Calculated properties

Crystal	Symmetry	System	Method	Remark	Result	experimental value
amorphous 62.3HfO2-22.7Y2O3-7.1Al2O3-7.8TiO2 (mol%)	-	-	r2SCAN+rVV10	a learned potential made the glass	harmonic specific heat at 100 K 0.143 J/g·K; harmonic specific heat at 150 K 0.217 J/g·K; harmonic specific heat at 200 K 0.274 J/g·K; harmonic specific heat at 250 K 0.317 J/g·K; harmonic specific heat at 300 K 0.348 J/g·K; harmonic specific heat at 400 K 0.387 J/g·K	-
Zn2CdMgS4	Cm	-	MACE-MPA-0 (machine-learned potential)	-	formation energy from the elements -0.91 eV/atom	-
ErRbS2	R-3m	-	r2SCAN+rVV10	-	K_0 51 GPa	-
NbTh3N6	Cmc21	-	hybrid DFT (HSE06)	-	theoretical spin-resolved band gap (one channel) 3.61 eV	-
PuZnKTe3	Cmcm	-	r2SCAN+rVV10	-	net magnetization 0.83 μB/atom	-
LiMg2Pd	Fm-3m	-	DFT (r2SCAN)	-	K_0 62 GPa	-
CuInSeS	R3m	at 300 K	DFT (r2SCAN)	metallic, and in good metals electrons carry most of the heat; the lattice part leaves out scattering by electrons, so may be too high	intragranular κ_lat along the a axis (grain size 100 nm) 3.7 W m-1 K-1; intragranular κ_lat along the b axis (grain size 100 nm) 3.7 W m-1 K-1; intragranular κ_lat along the c axis (grain size 100 nm) 2.4 W m-1 K-1	-
C5H7BrO2Pd	P-1	-	r2SCAN+rVV10	-	average volume per atom 10.9 Å³/atom	volume = 11.34 Å³/atom (100 K, diffraction)
AgSc2S	Cmcm	-	DFT (r2SCAN)	-	reflectance at a wavelength of 450 nm 35 %; reflectance at a wavelength of 550 nm 42 %; reflectance at a wavelength of 633 nm 60 %; reflectance at a wavelength of 650 nm 62 %	-
AgMgC2O6	P-1	at 600 K	DFT (r2SCAN)	-	cubic anharmonic force as a percentage of the harmonic force at classical thermal displacements 19; four-phonon scattering as a percentage of all scattering of heat-carrying phonons 19; percentage contribution of tunneling to thermal conductivity 14	-
PrAsS	Pnma	holes	hybrid DFT (HSE06)	-	peak τ-scaled power factor σS²/τ at 600 K 14 ×10¹⁰ W/(m K² s); peak τ-scaled power factor σS²/τ at 900 K 31 ×10¹⁰ W/(m K² s)	-
zinc blende GaAs	F-43m	nearest-neighbor V_{As}–O_{As} pair	DFT (r2SCAN)	the host may rearrange around O_As–v_As(0); O_As–v_As can rearrange into a lower defect; v_As can rearrange into a lower defect	pairing energy (O_{As}[+1] + V_{As}[-1] ⇌ (O_{As}-V_{As})[0], positive = bound) 1.13 eV	-